DFT results

Compound  Symmetry  System  Functional  Result  measured
C₁₂H₁₄N₂S₆  No. 2  -  HSE  calculated lowest direct bandgap 1.73 eV; bandgap calculated with spin–orbit coupling (SOC) 1.63 eV  -
MnInTaO6  P42nm  -  r2SCAN+U  calculated lowest direct bandgap 1.69 eV; bandgap calculated with spin–orbit coupling (SOC) 1.69 eV  -
ordered Hg₀.₂₅Cd₀.₇₅F₂  No. 221  -  HSE  calculated lowest direct bandgap 4.31 eV; bandgap calculated with spin–orbit coupling (SOC) 4.03 eV; calculated lowest direct energy gap with spin–orbit effects 4.03 eV  -
Cs₂KGdI₆  No. 225  -  r2SCAN+rVV10  calculated lowest direct bandgap 2.80 eV; bandgap calculated with spin–orbit coupling (SOC) 2.46 eV  -
K₂TlPaTe₄  No. 10  -  HSE  calculated lowest direct bandgap 1.47 eV; bandgap calculated with spin–orbit coupling (SOC) 0.93 eV; calculated lowest direct energy gap with spin–orbit effects 1.27 eV  -
MgSc₂O₄  No. 55  -  HSE  calculated lowest direct bandgap 4.12 eV  -
RbBiS₂  No. 160  -  r2SCAN+rVV10  calculated lowest direct bandgap 1.99 eV; bandgap calculated with spin–orbit coupling (SOC) 1.17 eV  RbBiS2 (R-3m): band gap = 1.36 eV (300 K, thermal gap)
MgAl₂S₄  No. 82  -  r2SCANh  calculated lowest direct bandgap 4.55 eV; D_calc 2.22 g/cm³; energy relative to competing phases 6 meV/atom  MgAl2S4 (Pnma): band gap = 4.14 eV (single crystal, 300 K, optical energy gap)
Na2PbPuCl8  P2/m  -  r2SCAN+rVV10  calculated lowest direct bandgap 0.35 eV  -
Ba₂BiCoO₅  No. 14  -  r2SCAN+U  calculated lowest direct bandgap 0.43 eV  -
C₄H₁₂I₅N  No. 15  -  r2SCAN+rVV10  calculated lowest direct bandgap 1.47 eV; bandgap calculated with spin–orbit coupling (SOC) 1.30 eV  -
Na₂PaPo₃  No. 12  -  HSE  calculated lowest direct bandgap 2.05 eV  -
BaCN₂  No. 166  -  HSE  calculated lowest direct bandgap 3.26 eV  -
TlHgRhF₆  No. 149  -  HSE  calculated lowest direct bandgap 3.81 eV; bandgap calculated with spin–orbit coupling (SOC) 3.32 eV; calculated lowest direct energy gap with spin–orbit effects 3.66 eV  -
ZrMo₆S₈  No. 148  -  HSE  calculated lowest direct bandgap 0.75 eV; bandgap calculated with spin–orbit coupling (SOC) 0.64 eV  -
BiSbTe₃  No. 160  -  HSE  calculated lowest direct bandgap 0.65 eV  -
α-Cs₃Sb₂Cl₉  No. 150  structure from r2SCAN with the rVV10 vdW correction  LC-ωPBE  calculated lowest direct bandgap 7.38 eV  Cs3Sb2Cl9 (orthorhombic beta phase, Pnma): optical gap = 2.98 eV (UV-vis diffuse reflectance)
AgCr₂PaO₈  No. 119  -  HSE  calculated lowest direct bandgap 2.23 eV  -
Na₃Bi₂PuTe₆  No. 12  -  r2SCAN+rVV10  calculated lowest direct bandgap 0.95 eV; bandgap calculated with spin–orbit coupling (SOC) 0.71 eV  -
AcMn₂SnO₆  No. 1  -  r2SCAN+U  calculated lowest direct bandgap 1.52 eV; bandgap calculated with spin–orbit coupling (SOC) 1.43 eV  -
CdZnTe2  P3m1  -  GW (G₀W₀@r2SCAN)  calculated lowest direct bandgap 1.93 eV; Z_VBM 0.78; quasiparticle residue at the bottom of the conduction band 0.80; bandgap calculated with spin–orbit coupling (SOC) 1.66 eV; calculated lowest direct energy gap with spin–orbit effects 1.66 eV  -
Ba2YInO5  Cmc21  -  HSE  calculated lowest direct bandgap 4.04 eV; bandgap calculated with spin–orbit coupling (SOC) 4.04 eV  -
ilmenite-type NiMnO₃  No. 148  -  r2SCAN+U  calculated lowest direct bandgap 2.44 eV  NiMnO3 (rhombohedral, R-3): band gap = 2.2 eV (nanostructure, UV-visible absorption)
WSeS  No. 164  -  HSE  calculated lowest direct bandgap 2.11 eV  WSeS (alloy, P63/mmc): optical gap = 1.77 eV (1 layer, micro-photoluminescence peak)
SrAgSb  No. 194  -  HSE  calculated lowest direct bandgap 0.96 eV; bandgap calculated with spin–orbit coupling (SOC) 0.25 eV; calculated lowest direct energy gap with spin–orbit effects 0.78 eV  -
B20 RuGe  P213  -  HSE  calculated lowest direct bandgap 0.70 eV  band gap = 0.15 eV (B20 cubic, ceramic, electrical resistivity)
SrSnTeO₆  No. 149  -  HSE  calculated lowest direct bandgap 4.72 eV  -
Li₂NpSnBr₈  No. 2  -  HSE  calculated lowest direct bandgap 1.80 eV  -
BaPb₄Cl₁₀  No. 166  -  HSE  calculated lowest direct bandgap 4.79 eV; bandgap calculated with spin–orbit coupling (SOC) 3.70 eV; calculated lowest direct energy gap with spin–orbit effects 3.75 eV  -
TiCoRuAl  No. 216  -  HSE  calculated lowest direct bandgap 0.82 eV; bandgap calculated with spin–orbit coupling (SOC) 0.80 eV; calculated lowest direct energy gap with spin–orbit effects 0.80 eV  -
FrBrF₂  No. 166  -  HSE  calculated lowest direct bandgap 4.96 eV; bandgap calculated with spin–orbit coupling (SOC) 4.71 eV; calculated lowest direct energy gap with spin–orbit effects 4.81 eV  -
Rb₂BeSnTe₄  No. 70  -  HSE  calculated lowest direct bandgap 1.63 eV; bandgap calculated with spin–orbit coupling (SOC) 1.45 eV  -